First-principles data

HSE06 predicts that Ge<sub>2</sub>O<sub>6</sub>Sn in #15 has a clamped-ion dielectric permittivity ε(∞) of 3.15, a refr. index of 1.77, a birefringence magnitude of 0.008, a R (below E<sub>g</sub>) of 0.078 and an electronic polarizability α<sub>e</sub> of 11.9 Å³ per formula unit.
r2SCAN+U predicts that BiCa<sub>2</sub>CrO<sub>6</sub> in #36 has an rms vibrational amplitude of Cr in the a direction at 298 K of 0.092 angstrom, a u<sub>rms</sub>(Cr) along b at 298 K of 0.080 angstrom, a root-mean-square displacement of chromium along the c axis at 298 K of 0.072 angstrom, an rms vibrational amplitude of O in the a direction at 298 K of 0.105 angstrom, a u<sub>rms</sub>(O) along b at 298 K of 0.107 angstrom and a root-mean-square displacement of oxygen along the c axis at 298 K of 0.097 angstrom.
r2SCAN predicts that B<sub>3</sub>Mn<sub>8</sub>Sn<sub>2</sub> in #59 has a normalized volume derivative of the magnetic moment, (V/M)(dM/dV) of 0.82 and a bulk modulus B of 107 GPa.
r2SCAN+U gives BaCuFeO<sub>5</sub>Y in #99 (calculated at 300 K) a median speed of the phonons responsible for heat conduction along the easiest heat-flow direction of 2.4 km s⁻¹ and a median heat-carrier lifetime in the most thermally conductive direction of 4.9 ps.
r2SCAN+rVV10 gives Au<sub>2</sub>Rb<sub>2</sub>SSe in #38 an E_above_hull of 2 meV/atom, a cohesive energy (E<sub>coh</sub>) of 3.34 eV/atom, a volumetric mass density of 6.22 g/cm3 and a formation enthalpy with spin-orbit coupling of -0.818 eV/atom.
r2SCAN predicts that YNbCo2Sb2 in Pmn21 has a mean Bader charge on yttrium atoms of 1.58 e, a mean Bader charge on niobium atoms of 1.18 e, a mean Bader charge on cobalt atoms of -0.78 e and a mean Bader charge on antimony atoms of -0.60 e.
r2SCAN gives AlRh<sub>2</sub>Zn in #51 a partial DOS of Rh 4d states at E<sub>F</sub> per eV and Rh atom of 0.40, a partial DOS of Zn 3d states at E<sub>F</sub> per eV and Zn atom of 0.017 and a partial DOS of Al 3p states at E<sub>F</sub> per eV and Al atom of 0.13.
r2SCAN+DMFT at 600 K with a fixed double counting gives NiP<sub>8</sub>V in #163 (double counting: fixed, bands: r2scan, kelvin: 600) a DMFT magnetic-ion character of the band-edge states (lesser of the two edge values, 0 if there is no gap or a broad band defines it) of 0.00 %.
r2SCAN predicts that AgAsSr in #189 has an absorption cross section per particle volume (C<sub>abs</sub>/V) for a small sphere immersed in water, 400 to 700 nm of 7.7 μm²/μm³ and an absorption cross section per particle volume (C<sub>abs</sub>/V) for a small sphere immersed in water, 700 to 1350 nm of 2.2 μm²/μm³.
r2SCAN+rVV10 predicts that lithium iodide (LiI) in #194 has a B/G of 1.72, a longitudinal sound velocity of 3.12 km s⁻¹, a transverse speed of sound of 1.78 km s⁻¹, a mean sound speed of 1.98 km s⁻¹, a T<sub>D</sub> of 198 K and a glass limit of κ<sub>lat</sub> of 0.42 W/(m K). When LiI (Fm-3m) is measured, the longitudinal speed of sound is 2.85 km/s (298 K) and the Debye temperature is 200 K (from the low-temperature heat capacity). When LiI (NaCl structure, Fm-3m) is measured, the transverse speed of sound is 1.609 km/s (polycrystal, derived from elastic constants and density, VRH average).
r2SCAN+D4 gives Ga<sub>4</sub>Ge<sub>3</sub>Se<sub>4</sub>Si in #164 a formation enthalpy of -0.45 eV/atom.
r2SCAN+rVV10 predicts that cubic cuprous oxide (110) covered by cubic HoTl(110) has a shortest interatomic distance across the interface of 2.02 angstrom.
r2SCAN predicts that CuNpRbS<sub>3</sub> in #63 has an E_above_hull of 0.0 meV/atom, a cohesive energy (E<sub>coh</sub>) of 4.53 eV/atom, a volumetric mass density of 5.33 g/cm3 and a formation enthalpy with spin-orbit coupling of -1.545 eV/atom.
r2SCAN gives AgY<sub>2</sub>Zr in #123 a plasma frequency of 3.37 eV, a root-mean-square Fermi velocity of 3.78 ×10⁵ m/s, a product of resistivity and mean free path of 17.4 ×10⁻¹⁶ Ω m², a minimum unscreened plasma frequency of 3.26 eV, a maximum Drude plasma frequency of 3.42 eV and a ρλ along the most favorable axis of 16.6 ×10⁻¹⁶ Ω m².
r2SCAN shifted to the HSE06 gap predicts that CsF<sub>8</sub>H<sub>2</sub>Pa in #147 has a direct-transition absorption onset at α = 1 × 10⁴ cm⁻¹ of 6.80 eV, a computed onset energy in excess of the band gap E<sub>g</sub> of 0.03 eV, a direct-transition absorption onset at α = 10 × 10⁴ cm⁻¹ of 7.83 eV, a linear absorption coefficient (direct transitions, 589 nm) of 0.00 per μm and a limiting efficiency of a 0.5-micrometre-thick solar cell based on the direct absorption spectrum of 0.0 %.
r2SCAN+rVV10 gives BiIn<sub>2</sub>Se<sub>4</sub> in #126 a one-dimensional rms displacement of Bi atoms at 0 K of 0.038 angstrom, a one-dimensional rms displacement of In atoms at 0 K of 0.044 angstrom and a one-dimensional rms displacement of Se atoms at 0 K of 0.047 angstrom.
r2SCAN+rVV10 gives GeLa<sub>3</sub>Se<sub>2</sub> in #71 a centroid of the occupied Ge 4p PDOS (E<sub>F</sub> = 0) of -1.46 eV, a number of 4p electrons per selenium atom in filled states of 4.5 and a centroid of the occupied Se 4p PDOS (E<sub>F</sub> = 0) of -4.11 eV.
r2SCAN gives Cu<sub>6</sub>ScZn<sub>6</sub> in #71 a density of electronic states at ε<sub>F</sub> of 0.43 per eV per atom.
GW (G0W0@HSE06) predicts that rock salt yttrium nitride in #225 (uniaxial strain ∥ [001]: -3%) has a computed smallest valence-to-conduction band gap at the same k-point of 1.476 eV. Experimentally, unstrained YN (Fm-3m) has a smallest direct gap of 1.45 eV (powder, optical absorption edge).
r2SCAN with HSE06 band edges gives interstitial Pr in NaPrO2 in I41/amd (in the growth that favours it most) (remark: further charges may be stable) a formation energy at the VBM for charge state +3 of -7.85 eV.
optB86b-vdW gives AgMg<sub>2</sub>Y in #216 a frequency of the lowest Γ-point optical mode (negative values denote imaginary frequencies) of 104.4 cm-1.
r2SCAN gives Cu<sub>2</sub>H<sub>6</sub>MgSr in #15 a formation enthalpy of -0.26 eV/atom.
HSE06+SOC gives conduction-band electrons in Mg<sub>2</sub>S<sub>4</sub>SeZn<sub>3</sub> in #119 a thermoelectric power (TEP) at 600 K with doping of 1e+18 per cubic centimetre of -389 μV K⁻¹, a thermoelectric power (TEP) at 600 K with doping of 1e+19 per cubic centimetre of -200 μV K⁻¹ and a thermoelectric power (TEP) at 600 K with doping of 1e+20 per cubic centimetre of -65 μV K⁻¹.
PBEsol predicts that Ca2TaTiO6 in R3 (on the lattice of Ca2TaPbO6) has a nearest-neighbor distance averaged over all atoms of 2.087 angstrom and a mean Ti-site bond distance (CN = 6) of 2.139 angstrom.
r2SCAN gives the (010) face of AlP<sub>3</sub>Si in #62 (terminated by a half layer of P, with SiP beneath) a WF of 5.15 eV.
HSE06+SOC gives AuInLi<sub>2</sub> in #216 a Seebeck coefficient at zero doping and 300 K with 1/τ(E) ∝ DOS(E) of -2 μV K⁻¹, a Seebeck coefficient at zero doping and 600 K with 1/τ(E) ∝ DOS(E) of -4 μV K⁻¹ and a Seebeck coefficient at zero doping and 900 K with 1/τ(E) ∝ DOS(E) of -5 μV K⁻¹.
r2SCAN+U gives As<sub>6</sub>Ni<sub>17</sub>O<sub>32</sub> in #10 a maximum local magnetic moment of 1.69 μB, a volume magnetization μ<sub>0M</sub> of 0.00 T and an energy of the lowest non-ferromagnetic order relative to the ferromagnetic state of -47 meV per magnetic atom.
r2SCAN predicts that Fe<sub>4</sub>PdPt<sub>3</sub> in #47 has a magnetic moment at the Pd site of 0.38 μB.
r2SCAN+rVV10 predicts that Fr2TcBr6 in Fm-3m has a size of the spin moment per technetium atom with spin-orbit interaction included of 2.20 μB.
r2SCAN+rVV10 gives Ca3PdBi3 in C2/m a computed band gap of 0.00 eV.
r2SCAN gives F<sub>3</sub>KOTe in #4 an electron effective mass m<sub>e</sub>* along the b direction of 1.2 m_e and a m<sub>e</sub>* along c of 5.9 m_e.
r2SCAN gives NaO<sub>6</sub>PuSr<sub>2</sub> in #14 (calculated at 300 K) a frequency below which phonons contribute 50% of κ<sub>L</sub> in 100 nm grains of 54 cm-1 and a frequency below which phonons contribute 90% of κ<sub>L</sub> in 100 nm grains of 347 cm-1.